Simulation summary

| Compound | Space group | System | measured | Method | Remark | Result |
|---|---|---|---|---|---|---|
| Cl6FeMn2 | P42/mnm | - | - | r2SCAN+U+rVV10 | - | formation energy -1.48 eV per atom |
| ITeZr | Pmmn | - | - | r2SCAN+rVV10 | - | formation energy -1.06 eV per atom |
| NaSnY | P63/mmc | - | - | optB86b-vdW | - | formation energy -0.54 eV per atom |
| H5K3Zn | I4/mcm | - | volume = 17.83 Å³/atom (diffraction) | HSE06 | - | volume 17.6 Å³ per atom |
| β-O4SrU | - | - | - | HSE06 | - | calculated band gap 4.03 eV |
| AgSr | P4/mmm | - | - | r²SCAN | - | density of states within about 0.4 eV of the Fermi level 0.661 states/eV per atom |
| ordered Ga0.5Al0.5F3 | R-3 | - | - | r2SCAN, of the electrons alone, at long wavelengths | - | birefringence 0.005; refractive index 1.449 |
| Co3NTe | Fd-3m | - | - | PBEsol | - | volume 12.1 Å³ per atom |
| zinc-blende BP | F-43m | ε_[001] = +2.4%, uniaxial | BP (F-43m): smallest direct gap = 4.25 eV (film, photo- and electroreflectance) | GW (G₀W₀@PBE) | - | calculated smallest direct gap 4.168 eV |
| LiPSn | P4/nmm | - | - | MACE-MPA-0 (machine-learned potential) | - | lowest optical phonon at the zone centre (negative if imaginary) 49.12 cm⁻¹ |
| Br2ClCsGe | Cmcm | - | - | r2SCAN+rVV10 | - | volume 32.0 Å³ per atom |
| ordered AlP0.8As0.2 | I-4m2 | - | - | PBE | - | hole mass (harmonic mean over directions) 0.332 m_e |
| KAs4O6Br | P6/mmm | - | - | r2SCAN+rVV10 | without LO-TO splitting | highest zone-center phonon frequency 810 cm⁻¹ |
| Bi2Ti | Fddd | - | - | r²SCAN | - | formation energy -0.16 eV per atom |
| Co4Fe3Ga | P4/mmm | - | - | r²SCAN | - | formation energy -0.24 eV per atom |
| CdO5Sr2Zr | Ima2 | - | - | r²SCAN | - | formation energy -2.89 eV per atom |
| PdRb2S2 | Immm | - | - | r2SCAN+rVV10 | - | volume 25.9 Å³ per atom |
| Cl3CsMn | P63/mmc | - | - | r2SCAN+U | - | largest atomic moment 4.49 μB; magnetisation 0.00 T; lead of parallel spins over the best other order -24.5 meV per magnetic atom |
| B6Ca2Ir6Pt3 | P6/mmm | - | - | r²SCAN | - | volume 14.1 Å³ per atom |
| β-HfIN | - | - | - | r2SCAN+D4, averaged at 300 K | - | mean hole mass 0.72 mₑ |
| As2Ca2Y | R-3m | - | - | r²SCAN | - | volume 32.1 Å³ per atom |
| CuF5Rb2 | P4/mmm | - | - | r²SCAN | - | largest atomic moment 1.15 μB; magnetisation 0.00 T; lead of parallel spins over the best other order -175 meV per magnetic atom |
| AuOTm3 | Pm-3m | - | - | PBE | 4f levels left out | calculated band gap 0.00 eV |
| Be2F5Li | Ccc2 | - | - | r2SCAN+rVV10 | - | density 1.44 g/cm³; cohesive energy 5.13 eV/atom |
| F6NbV | R-3 | - | - | r2SCAN+U | - | density 3.75 g/cm³; energy above competing phases 112 meV/atom |
| As2CaMn2 | I4/mmm | - | - | r2SCAN+rVV10 | - | density 4.96 g/cm³; energy above competing phases 76 meV/atom; cohesive energy 3.89 eV/atom |
| NaCuFeF6 | C2 | - | - | r²SCAN | - | net magnetic moment 0.44 μB per atom |
| fcc Li | - | - | Li (phase not stated): electron–phonon coupling constant = 0.4 (recommended thermodynamic lambda) | r²SCAN | - | electron-phonon coupling constant λ 0.369; electrons' mean free path at 300 K 11.93 nm |
| Al(CO3)(OH) | P21 | - | - | HSE06 | - | net magnetic moment 0.00 μB per atom |
| CsSbSe2 | P21/c | Sn on Sb's site | - | the study of a defect (r2SCAN+rVV10, against HSE06's band edges, with one trapped carrier's self-interaction removed) | - | defect's formation energy in mid-gap, under the growth that favours it 0.36 eV |
| Ca3NSb | Pm-3m | - | - | TASK | - | mean electron effective mass 0.26 electron masses |
| Lu2O4Pb | Cmcm | - | - | r²SCAN | - | density 10.17 g/cm³; energy above competing phases 120 meV/atom; cohesive energy 6.26 eV/atom |